CeCuSn (NdPtSb type (low-temperature alpha), P63mc, 6 atoms per cell, Guinier powder X-ray diffraction) by measurement -> unit cell volume 143 Å³
FeTe (P4/nmm, 4 atoms per cell, 295 K, powder X-ray diffraction) by measurement -> unit cell volume 92 Å³
Sr2MnCuSO3 (P4/nmm, 16 atoms per cell, diffraction) by measurement -> unit cell volume 234 Å³
Eu2In (orthorhombic Co2Si-type, Pnma, Z = 4, 300 K, Pnma setting, powder XRD) by measurement -> unit cell volume 429 Å³
U13O34 (Amm2, 94 atoms per cell, diffraction) by measurement -> unit cell volume 1440 Å³
HgBa2CaCu2O6 (Hg-1212, P4/mmm, Z = 1, nominal formula, 6% occupied extra oxygen site) by measurement -> unit cell volume 189 Å³
ZrOs (Pm-3m, 2 atoms per cell, diffraction) by measurement -> unit cell volume 35 Å³
Ca2VClO4 (Pbcm, Z = 4, diffraction) by measurement -> unit cell volume 498 Å³
NpO2F2 (R-3m, hexagonal axes, Z = 3) by measurement -> unit cell volume 240 Å³
V2AlC (MAX phase, P63/mmc, Z = 2) by measurement -> unit cell volume 97 Å³
RbGa2Au3 (Pnma, Z = 4, 293 K, diffraction) by measurement -> unit cell volume 524 Å³
TiNi (Pm-3m, Z = 1) by measurement -> unit cell volume 27 Å³
DyH4I3O11 (P-1, 38 atoms per cell, 293 K, diffraction) by measurement -> unit cell volume 504 Å³
Pb2Au (I4/mcm, Z = 4, diffraction) by measurement -> unit cell volume 303 Å³
Ni4Mo (I4/m, Z = 2, diffraction) by measurement -> unit cell volume 117 Å³
Hg (A10, R-3m, 3 atoms per cell, hexagonal axes) by measurement -> unit cell volume 70 Å³
InCuS2 (I-42d, Z = 4, diffraction) by measurement -> unit cell volume 340 Å³
Cs3As (P63cm, 24 atoms per cell, single crystal, 293 K, single-crystal X-ray diffraction) by measurement -> unit cell volume 1120 Å³
K2SeBr6 (Fm-3m, 36 atoms per cell, diffraction) by measurement -> unit cell volume 1110 Å³
FeB (Cmcm, 8 atoms per cell, powder, X-ray diffraction) by measurement -> unit cell volume 66 Å³
Si3N4 (cubic spinel (c-Si3N4), Fd-3m, 56 atoms per cell, 0 K, synchrotron x-ray powder diffraction) by measurement -> unit cell volume 462 Å³
Fe5Si3 (Mn5Si3 type, P63/mcm, 16 atoms per cell) by measurement -> unit cell volume 186 Å³
K4NiN6O12 (R-3, hexagonal axes, Z = 3, diffraction) by measurement -> unit cell volume 1130 Å³
H8C4NClO2F2 (P21/c, 72 atoms per cell, 223 K, diffraction) by measurement -> unit cell volume 682 Å³